Computed values

When amorphous Al–Y–Hf–O (18.6 at.% Al, 14.4 at.% Y, 5.8 at.% Hf and 61.2 at.% O) is calculated with r2SCAN+rVV10 (remark: a learned potential made the glass), the density is 5.189 g/cm³, the modulus of elasticity is 122.929 GPa, the mean cation coordination number is 5.555, the mean bond distance is 2.079 Å and the formation energy is -3.557 eV/atom.
We ran r²SCAN on BaMgCu2 (R-3m) and found that its density is 4.830 g/cm³, its mean nearest-neighbour distance is 2.762 Å, its unit cell dimension a is 4.548 Å, its cell length c is 16.63 Å and its mean Cu-site bond distance (CN = 10) is 2.992 Å.
We ran r²SCAN on trigonal CaTi6C3O6 (P-31m, No. 162) and found that its density is 4.07 g/cm³, its energy relative to competing phases is 46 meV atom⁻¹, its E_coh is 6.80 eV/atom and its total DOS at the Fermi energy is 0.22 per eV per atom.
As measured, K2UO4 (I4/mmm) has a = 4.332, c = 13.188 Å (powder, 295 K, X-ray diffraction). We ran HSE on tetragonal K2UO4 (I4/mmm, No. 139) and found that its density is 5.078 g/cm³, its mean nearest-neighbour distance is 2.209 Å, its unit cell dimension a is 4.346 Å, its cell length c is 13.17 Å and its average first-shell bond length around the K site is 2.716 Å.